Computed values

calcium cobalt oxide Ca2CoO4 in Pnma | r2SCAN+U | maximum on-site magnetic moment: 2.99 μB | μ0M: 0.00 T | FM stabilisation energy against the most favourable competing order: -9 meV per magnetic atom
4H-stannic sulfide | rev-vdW-DF2 | heat of formation: -0.44 eV per atom [expt.: SnS2 (berndtite, P-3m1): formation enthalpy -40 kcal/mol]
MgTe with 40% ZnTe, doped with 10^17.95 cm⁻³ Li, grown at 1000 °C with anion share 1 | r2SCAN | log10 of the solubility limit in cm⁻³: 20.95 | supersaturation (μ − μ_sat): -0.987 eV
Rb2MnBr4 in I4/mmm | r2SCAN meta-GGA | ρ: 3.73 g cm⁻³ | energy above the convex hull of competing phases: 4 meV/atom | cohesive energy (E_coh): 3.12 eV per atom
stishovite (silicon(IV) oxide), [110] axis strained uniaxially by -3.6% | PET-OMAD-S (machine-learned potential) | cell volume per atom: 7.6 A^3/atom [expt.: unstrained SiO2 (P42/mnm): volume 7.76 Å³/atom (diffraction)]
CaBeB2C in Pnma | r2SCAN meta-GGA | ρ: 2.75 g cm⁻³ | energy above the convex hull of competing phases: 23 meV/atom | cohesive energy (E_coh): 5.52 eV per atom
TiRuAl2 in F-43m | r2SCAN meta-GGA | average electron effective mass: 0.44 mₑ
Li2VCoAs2 in P-4m2, double counting: fixed, kelvin: 600 | PBEsol+DMFT at 600 K with a fixed double counting, paramagnetic | gap in the paramagnetic DMFT spectral function: 0.0 eV | m*/m_band (DMFT): 1.7 | electronic specific heat coefficient γ per formula unit from dynamical mean-field theory: 19.6 mJ/(mol K²) | max. long-lived local moment mz (DMFT, PM phase): 0.7 μB | maximum DMFT instantaneous local moment √⟨m_z²⟩: 1.98 μB
LaZn2 in P6/mmm | DFT-LDA (remark: doubtful: it includes the strain energy of another functional's geometry) | heat of formation: -0.29 eV per atom [expt.: LaZn2 (Imma): formation enthalpy -101 kJ/mol (at 298 K, by solution calorimetry in tin)]
Pb3IF5 in P21/m | DFT (PBE) | cell volume per atom: 21.6 A^3/atom
scandium sesquiselenide in R-3m | r2SCAN meta-GGA | magnetization M: 0.00 μ_B/atom
Sr2ScSbO6 in Fm-3m | r2SCAN meta-GGA | magnetization M: 0.00 μ_B/atom